orthorhombic antiperovskite Ca3GeO in Pnma
functional: r²SCAN with spin–orbit coupling
remark: The undoped crystal's own electrons and holes change the coefficient by 10 μV/K or more up to 10¹⁸ per cm³ at 600 K and up to 10¹⁹ at 900 K, and the second set's often at heavier doping and lower temperature too. Those values hang on the gap, and on giving electrons and holes the same relaxation time. r2SCAN usually makes a gap too narrow. HSE06 gives these bands a gap of 0.65 eV
undoped conductivity over relaxation time (c, 300 K): 0.00072 ×10¹⁸ per Ω m s
undoped conductivity over relaxation time (c, 600 K): 0.092 ×10¹⁸ per Ω m s
undoped conductivity over relaxation time (c, 900 K): 0.62 ×10¹⁸ per Ω m s

Mo6IrCu intermetallic in Pm-3
functional: GGA-PBEsol
volume: 15 Å³ per atom

TiRh intermetallic in Cmmm
functional: PET-OMat-S (machine-learned potential)
volume: 15 Å³ per atom
experimental value: TiRh (P4/mmm): volume 14.95 Å³/atom (diffraction)

Hf2ZrGa3 intermetallic in Cmmm, (001) plane strained biaxially by +2.25%, remaining dimensions unchanged
functional: HSE
density of states within about 0.2 eV of the Fermi level: 0.544 states/eV per atom
energy relative to the unstrained cell: 14.84 meV/atom
mean in-plane stress, positive in tension: 5.432 GPa

strontium nickel rhenium oxide (Sr4NiRe2O12) in R-3m
functional: r²SCAN+U
net magnetic moment: 0.1 μB per atom

gadolinium oxide (GdO2) in C2/m, at a temperature of 300 K
functional: r²SCAN
lattice thermal conductivity within one 100 nm grain (a): 8.3 W/(m K)
lattice thermal conductivity within one 100 nm grain (b): 7.7 W/(m K)
lattice thermal conductivity within one 100 nm grain (c): 5.8 W/(m K)

niobium molybdenum oxide (Nb2MoO8) in P1, Mo_i
functional: HSE
transition level above valence band (+6/+5): 1.54 eV
transition level below conduction band (+6/+5): 1.75 eV
transition level above valence band (+5/+4): 1.93 eV
transition level below conduction band (+5/+4): 1.37 eV
transition level above valence band (+4/+2): 2.81 eV
transition level below conduction band (+4/+2): 0.49 eV

KSrPuF6 in P-31c, K 2p core level, reference: potassium, in space group 229
functional: r²SCAN
binding energy from the valence band top: 294.52 eV
binding energy shift: -0.08 eV
initial state part of the shift: -2.28 eV
screening part of the shift: 2.21 eV

rhombohedral Lu6UO12
functional: r²SCAN
electron density of states mass: 21 m_e
effective density of conduction states at 300 K: 2.4e+21 per cm³
distance to the next conduction band: 0.72 eV
hole mass: 3.8 m_e
hole density of states mass: 15 m_e
effective density of valence states at 300 K: 1.4e+21 per cm³

crystalline TaC deposited on HfSiO4, with 4.5 interfacial O atoms per nm²
functional: r²SCAN
remark: a learned potential made the glass; this method failed its lab check
effective work function: 5.928 eV

Sr3Co(CN)3 in P6_3/m
functional: HSE06 with spin–orbit coupling
undoped carriers of each sign (900 K): 1.2e+16 per cm³

ordered Cd0.5Zn0.5O in Cmc2_1
functional: r²SCAN
mean Bader basin volume (Cd): 14.9 Å³
mean Bader basin volume (Zn): 10.7 Å³
mean Bader basin volume (O): 13.0 Å³

La2Ir3AgGe4 in P-4m2
functional: HSE
theoretical band gap: 0.0 eV

molybdenum vanadium telluride (MoVTe4) in P-3m1
functional: HSE
theoretical widest gap near the Fermi level: 0.453 eV
theoretical gap between filled and empty levels: 0.453 eV
largest spin moment on one atom: 1.490 μB

Cs2Mn(SeO4)2·6H2O in P21/c
functional: r²SCAN+U
mean electron effective mass: 0.60 electron masses

potassium gallium bismuth hydride (KGaBiH) in P3m1
functional: r²SCAN+rVV10 shifted to the HSE06 gap
theoretical onset above band gap: 0.02 eV
onset of direct absorption at 10 per μm: 1.21 eV
direct absorption at 589 nm: 13 per μm
efficiency of an ideal solar cell 0.5 μm thick by direct absorption: 11.9 %